BeHgMg2S4 (space group #160) by B3LYP → lowest optical phonon frequency at Γ (imaginary shown as negative) 34.91 cm-1
Cu5NiGa2S8 (space group #111) by r2SCAN (remark: the magnetic order is undecided) → largest atom-resolved magnetic moment 1.04 Bohr magnetons, μ_0M_s 0.05 T, Fermi-level spin polarization magnitude 43 %, E(lowest non-FM order) − E(FM) 4 meV per magnetic atom
NdVO3 (space group P-1) by r²SCAN+U → average volume per atom 11.9 Å^3/atom; vs experiment: NdVO3 (Pm-3m): volume 11.77 Å³/atom (diffraction)
PdCrS2 (space group #194) by r2SCAN → unsigned quadrupole coupling constant (QCC) of S 2.51 MHz, highest S NQR frequency 1.25 MHz